Simulation summary

Q: What does r2SCAN+rVV10 give for AgSc$_{5}$Te$_{8}$ (F-43m) (at 300 K)?
A: The lattice thermal conductivity is 1.9 W/mK, the lattice contribution to thermal conductivity in the isotopically pure limit is 2.0 W/mK, the polycrystalline lattice thermal conductivity (100 nm grain size) is 1.2 W/mK, the phononic thermal diffusivity is 1.5 mm²/s, the volumetric specific heat at constant volume is 1.27 MJ/(m³ K) and the heat-capacity-weighted mean anharmonic linewidth relative to frequency (%) is 2.1.

Task: estimate the r2SCAN meta-GGA result for Ca$_{2}$CuCoN$_{2}$ (Pmmm) (at 600 K).
Answer: lattice thermal conductivity 8.5 W/mK, lattice contribution to thermal conductivity in the isotopically pure limit 8.5 W/mK, polycrystalline lattice thermal conductivity (100 nm grain size) 7.2 W/mK, phononic thermal diffusivity 3.2 mm²/s, volumetric specific heat at constant volume 2.61 MJ/(m³ K) and heat-capacity-weighted mean anharmonic linewidth relative to frequency (%) 3.0

Task: estimate the r2SCAN meta-GGA result for Ca$_{2}$BiGaO$_{6}$ (P2$_{1}$/c) (at 600 K).
Answer: lattice thermal conductivity along the a axis 2.1 W/mK, κ$_{lat}$ (b axis) 2.2 W/mK and phonon thermal conductivity parallel to c 2.2 W/mK

Task: estimate the r2SCAN meta-GGA result for Ca$_{3}$Si$_{2}$As$_{4}$ (C2/c) (at 600 K).
Answer: lattice thermal conductivity 2.3 W/mK, lattice contribution to thermal conductivity in the isotopically pure limit 2.3 W/mK, polycrystalline lattice thermal conductivity (100 nm grain size) 1.7 W/mK, phononic thermal diffusivity 1.3 mm²/s, volumetric specific heat at constant volume 1.68 MJ/(m³ K) and heat-capacity-weighted mean anharmonic linewidth relative to frequency (%) 2.3

Task: estimate the r2SCAN meta-GGA result for Ti3Ni4Bi2Sb2 (I-42m) (at 600 K).
Answer: lattice thermal conductivity 3.9 W/mK, lattice contribution to thermal conductivity in the isotopically pure limit 3.9 W/mK, polycrystalline lattice thermal conductivity (100 nm grain size) 2.4 W/mK, phononic thermal diffusivity 1.8 mm²/s, volumetric specific heat at constant volume 2.15 MJ/(m³ K) and heat-capacity-weighted mean anharmonic linewidth relative to frequency (%) 1.2

Task: estimate the r2SCAN+rVV10 result for Ca4P2Te (I-42d) (at 600 K).
Answer: lattice thermal conductivity along the a axis 1.0 W/mK, κ$_{lat}$ (b axis) 1.0 W/mK and phonon thermal conductivity parallel to c 1.3 W/mK

Q: What does r2SCAN meta-GGA give for Li$_{5}$NbO$_{5}$ (C2/c) (at 300 K)?
A: The lattice thermal conductivity is 3.7 W/mK, the lattice contribution to thermal conductivity in the isotopically pure limit is 3.7 W/mK, the polycrystalline lattice thermal conductivity (100 nm grain size) is 3.0 W/mK, the phononic thermal diffusivity is 1.3 mm²/s, the volumetric specific heat at constant volume is 2.96 MJ/(m³ K) and the heat-capacity-weighted mean anharmonic linewidth relative to frequency (%) is 4.5.

Task: estimate the r2SCAN+U result for SrNi2V2O8 (I41cd) (at 600 K).
Answer: lattice thermal conductivity 1.4 W/mK, lattice contribution to thermal conductivity in the isotopically pure limit 1.4 W/mK, polycrystalline lattice thermal conductivity (100 nm grain size) 1.3 W/mK, phononic thermal diffusivity 0.45 mm²/s, volumetric specific heat at constant volume 3.19 MJ/(m³ K) and heat-capacity-weighted mean anharmonic linewidth relative to frequency (%) 5.5

Q: What does r2SCAN+U give for CrO(OH) (Pmn21) (at 300 K)?
A: The lattice thermal conductivity is 51 W/mK, the lattice contribution to thermal conductivity in the isotopically pure limit is 52 W/mK, the polycrystalline lattice thermal conductivity (100 nm grain size) is 25 W/mK, the phononic thermal diffusivity is 17 mm²/s, the volumetric specific heat at constant volume is 2.93 MJ/(m³ K) and the heat-capacity-weighted mean anharmonic linewidth relative to frequency (%) is 0.45.

Task: estimate the r2SCAN+rVV10 result for ScI3 (R-3) (at 600 K).
Answer: lattice thermal conductivity along the a axis 0.81 W/mK, κ$_{lat}$ (b axis) 0.81 W/mK and phonon thermal conductivity parallel to c 0.27 W/mK

Task: estimate the r2SCAN+rVV10 result for ordered CdTe$_{0.5}$S$_{0.5}$ (R3m) (at 300 K).
Answer: lattice thermal conductivity 3.5 W/mK, lattice contribution to thermal conductivity in the isotopically pure limit 3.6 W/mK, polycrystalline lattice thermal conductivity (100 nm grain size) 2.1 W/mK, phononic thermal diffusivity 2.6 mm²/s, volumetric specific heat at constant volume 1.34 MJ/(m³ K) and heat-capacity-weighted mean anharmonic linewidth relative to frequency (%) 2.4

Q: What does r2SCAN meta-GGA give for YbVO4 (I41/amd) (at 600 K)?
A: The lattice thermal conductivity along the a axis is 2.4 W/mK, the κ$_{lat}$ (b axis) is 2.4 W/mK and the phonon thermal conductivity parallel to c is 3.1 W/mK.

Task: estimate the r2SCAN meta-GGA result for Na5Er4Si4O16F (I-4) (at 300 K).
Answer: lattice thermal conductivity 1.9 W/mK, lattice contribution to thermal conductivity in the isotopically pure limit 1.9 W/mK, polycrystalline lattice thermal conductivity (100 nm grain size) 1.6 W/mK, phononic thermal diffusivity 0.74 mm²/s, volumetric specific heat at constant volume 2.61 MJ/(m³ K) and heat-capacity-weighted mean anharmonic linewidth relative to frequency (%) 3.4

Q: What does r2SCAN meta-GGA give for Nd$_{3}$CuSiS$_{7}$ (P6$_{3}$) (at 300 K)?
A: The lattice thermal conductivity along the a axis is 2.4 W/mK, the κ$_{lat}$ (b axis) is 2.4 W/mK and the phonon thermal conductivity parallel to c is 3.3 W/mK.

Q: What does r2SCAN meta-GGA give for InAl$_{2}$P$_{3}$ (Cc) (at 600 K)?
A: The lattice thermal conductivity along the a axis is 11 W/mK, the κ$_{lat}$ (b axis) is 9.5 W/mK and the phonon thermal conductivity parallel to c is 11 W/mK.

Q: What does r2SCAN meta-GGA give for Ruddlesden-Popper distrontium iridium tetroxide (at 300 K)?
A: The lattice thermal conductivity is 3.2 W/mK, the lattice contribution to thermal conductivity in the isotopically pure limit is 3.2 W/mK, the polycrystalline lattice thermal conductivity (100 nm grain size) is 2.5 W/mK, the phononic thermal diffusivity is 1.3 mm²/s, the volumetric specific heat at constant volume is 2.49 MJ/(m³ K) and the heat-capacity-weighted mean anharmonic linewidth relative to frequency (%) is 3.8.
Experiment gives it a thermal conductivity of 2 W/(m K) (polycrystal, 295 K, PPMS thermal transport option).

Task: estimate the r2SCAN meta-GGA result for Li$_{4}$MoO$_{5}$ (P-1) (at 300 K).
Answer: lattice thermal conductivity 2.7 W/mK, lattice contribution to thermal conductivity in the isotopically pure limit 2.7 W/mK, polycrystalline lattice thermal conductivity (100 nm grain size) 2.3 W/mK, phononic thermal diffusivity 0.78 mm²/s, volumetric specific heat at constant volume 3.50 MJ/(m³ K) and heat-capacity-weighted mean anharmonic linewidth relative to frequency (%) 6.1

Q: What does r2SCAN meta-GGA give for Ba2La4CuPtO10 (Cmmm) (at 600 K)?
A: The lattice thermal conductivity along the a axis is 1.5 W/mK, the κ$_{lat}$ (b axis) is 1.5 W/mK and the phonon thermal conductivity parallel to c is 1.8 W/mK.

Task: estimate the r2SCAN meta-GGA result for NaGe$_{3}$P$_{3}$ (Pmc2$_{1}$) (at 600 K).
Answer: lattice thermal conductivity 1.9 W/mK, lattice contribution to thermal conductivity in the isotopically pure limit 2.0 W/mK, polycrystalline lattice thermal conductivity (100 nm grain size) 1.6 W/mK, phononic thermal diffusivity 1.1 mm²/s, volumetric specific heat at constant volume 1.77 MJ/(m³ K) and heat-capacity-weighted mean anharmonic linewidth relative to frequency (%) 2.8

Q: What does r2SCAN meta-GGA give for Ho$_{3}$GaS$_{6}$ (Cmc2$_{1}$) (at 300 K)?
A: The lattice thermal conductivity along the a axis is 3.5 W/mK, the κ$_{lat}$ (b axis) is 2.6 W/mK and the phonon thermal conductivity parallel to c is 3.7 W/mK.

Q: What does r2SCAN+U give for CrTiAsO$_{6}$ (P-31c) (at 600 K)?
A: The lattice thermal conductivity along the a axis is 6.7 W/mK, the κ$_{lat}$ (b axis) is 6.7 W/mK and the phonon thermal conductivity parallel to c is 6.1 W/mK.

Q: What does r2SCAN+rVV10 give for AgIn$_{2}$AsTe$_{2}$ (I-4m2) (at 300 K)?
A: The lattice thermal conductivity along the a axis is 2.4 W/mK, the κ$_{lat}$ (b axis) is 2.4 W/mK and the phonon thermal conductivity parallel to c is 1.3 W/mK.

Q: What does r2SCAN meta-GGA give for YWB$_{4}$ (Pbam) (at 600 K)?
A: The lattice thermal conductivity is 16 W/mK, the lattice contribution to thermal conductivity in the isotopically pure limit is 17 W/mK, the polycrystalline lattice thermal conductivity (100 nm grain size) is 8.4 W/mK, the phononic thermal diffusivity is 4.6 mm²/s, the volumetric specific heat at constant volume is 3.45 MJ/(m³ K) and the heat-capacity-weighted mean anharmonic linewidth relative to frequency (%) is 0.96.

Q: What does r2SCAN meta-GGA give for strontium gallate (P2$_{1}$/c) (at 600 K)?
A: The lattice thermal conductivity is 1.1 W/mK, the lattice contribution to thermal conductivity in the isotopically pure limit is 1.1 W/mK, the polycrystalline lattice thermal conductivity (100 nm grain size) is 1.1 W/mK, the phononic thermal diffusivity is 0.40 mm²/s, the volumetric specific heat at constant volume is 2.72 MJ/(m³ K) and the heat-capacity-weighted mean anharmonic linewidth relative to frequency (%) is 6.7.

Q: What does r2SCAN meta-GGA give for SrCuCrS$_{3}$ (Cmcm) (at 300 K)?
A: The lattice thermal conductivity along the a axis is 5.8 W/mK, the κ$_{lat}$ (b axis) is 2.8 W/mK and the phonon thermal conductivity parallel to c is 2.7 W/mK.

Q: What does r2SCAN+U give for Sr$_{3}$Fe$_{3}$TaSi$_{2}$O$_{14}$ (P321) (at 300 K)?
A: The lattice thermal conductivity along the a axis is 1.1 W/mK, the κ$_{lat}$ (b axis) is 1.1 W/mK and the phonon thermal conductivity parallel to c is 1.7 W/mK.

Task: estimate the r2SCAN meta-GGA result for SrMn$_{2}$As$_{2}$ (I4/mmm) (at 600 K).
Answer: lattice thermal conductivity along the a axis 1.8 W/mK, κ$_{lat}$ (b axis) 1.8 W/mK and phonon thermal conductivity parallel to c 0.85 W/mK

Task: estimate the r2SCAN meta-GGA result for lithium hexafluoroarsenate (R-3) (at 300 K).
Answer: lattice thermal conductivity 1.9 W/mK, lattice contribution to thermal conductivity in the isotopically pure limit 1.9 W/mK, polycrystalline lattice thermal conductivity (100 nm grain size) 1.7 W/mK, phononic thermal diffusivity 0.70 mm²/s, volumetric specific heat at constant volume 2.77 MJ/(m³ K) and heat-capacity-weighted mean anharmonic linewidth relative to frequency (%) 7.0

Q: What does r2SCAN meta-GGA give for BaMgSn (Pnma) (at 300 K)?
A: The lattice thermal conductivity is 2.3 W/mK, the lattice contribution to thermal conductivity in the isotopically pure limit is 2.4 W/mK, the polycrystalline lattice thermal conductivity (100 nm grain size) is 1.6 W/mK, the phononic thermal diffusivity is 1.9 mm²/s, the volumetric specific heat at constant volume is 1.23 MJ/(m³ K) and the heat-capacity-weighted mean anharmonic linewidth relative to frequency (%) is 1.3.

Task: estimate the r2SCAN+U result for SrFe$_{3}$O(PO$_{4}$)$_{3}$ (P2$_{1}$/m) (at 600 K).
Answer: lattice thermal conductivity 1.5 W/mK, lattice contribution to thermal conductivity in the isotopically pure limit 1.5 W/mK, polycrystalline lattice thermal conductivity (100 nm grain size) 1.4 W/mK, phononic thermal diffusivity 0.52 mm²/s, volumetric specific heat at constant volume 2.93 MJ/(m³ K) and heat-capacity-weighted mean anharmonic linewidth relative to frequency (%) 5.8

Task: estimate the r2SCAN meta-GGA result for BaCaTi2O6 (Amm2) (at 600 K).
Answer: lattice thermal conductivity 3.0 W/mK, lattice contribution to thermal conductivity in the isotopically pure limit 3.0 W/mK, polycrystalline lattice thermal conductivity (100 nm grain size) 2.7 W/mK, phononic thermal diffusivity 0.99 mm²/s, volumetric specific heat at constant volume 3.04 MJ/(m³ K) and heat-capacity-weighted mean anharmonic linewidth relative to frequency (%) 6.3

Task: estimate the r2SCAN meta-GGA result for Mg$_{2}$GeS$_{4}$ (I-42m) (at 300 K).
Answer: lattice thermal conductivity 6.7 W/mK, lattice contribution to thermal conductivity in the isotopically pure limit 6.8 W/mK, polycrystalline lattice thermal conductivity (100 nm grain size) 4.2 W/mK, phononic thermal diffusivity 4.5 mm²/s, volumetric specific heat at constant volume 1.51 MJ/(m³ K) and heat-capacity-weighted mean anharmonic linewidth relative to frequency (%) 1.3